First-principles data

At the HSE06 hybrid DFT level, Hf5TaAg2 (P-4m2) (-1.2% strain applied along the [001] axis) shows a calculated bandgap energy of 0.00 eV.
According to DFT (PBEsol), Sc2Hf5ZrN8 (I4/mmm) (-1% biaxial strain in the (110) plane) has a calculated bandgap energy of 0.00 eV.
According to HSE06 hybrid DFT, TlScMo2O8 (P-3m1) has a calculated bandgap energy of 4.81 eV.
According to HSE06 hybrid DFT, Tl2YAcS4 (P2/m) has a calculated bandgap energy of 2.24 eV.
At the HSE06 hybrid DFT level, Ge2VBr6 (C2/m) shows a calculated bandgap energy of 2.63 eV.
According to AM05, SrCaW2O8 (I-4) has a calculated bandgap energy of 4.23 eV.
At the r2SCAN+U level, CrV2O6 (Pc) shows a calculated bandgap energy of 0.65 eV.
According to HSE06 hybrid DFT, NiNbO4 (I41md) has a calculated bandgap energy of 2.15 eV.
At the HSE06 hybrid DFT level, Na2Sb4O11 (R-3c) shows a calculated bandgap energy of 2.94 eV.
At the optB88-vdW level, Ru4NiAl5 (P4/mmm) shows a calculated bandgap energy of 0.00 eV.
According to GW (G0W0 from r2SCAN), HgGa4As4S (R3m) has a calculated bandgap energy of 1.09 eV.
At the HSE06 hybrid DFT level, tellurite (TeO2) shows a calculated bandgap energy of 3.80 eV. As measured, TeO2 (Pbca) has an optical gap of 3.7 eV (optical absorption).
At the HSE06 hybrid DFT level, Nd2Mo2O7 (I4_1/a) (remark: 4f levels left out) shows a calculated bandgap energy of 0.89 eV.
According to HSE06 hybrid DFT, CuZr6N4 (Cmcm) has a calculated bandgap energy of 0.00 eV.
At the DD-RSH-CAM level, K2Cd2STe2 (C2/m) shows a calculated bandgap energy of 2.79 eV.
According to r2SCAN+U, CuTa2O6 (C2/m) has a calculated bandgap energy of 2.18 eV. Measurements on CuTa2O6 (phase not stated) find a band gap of 2.4 eV (approximate).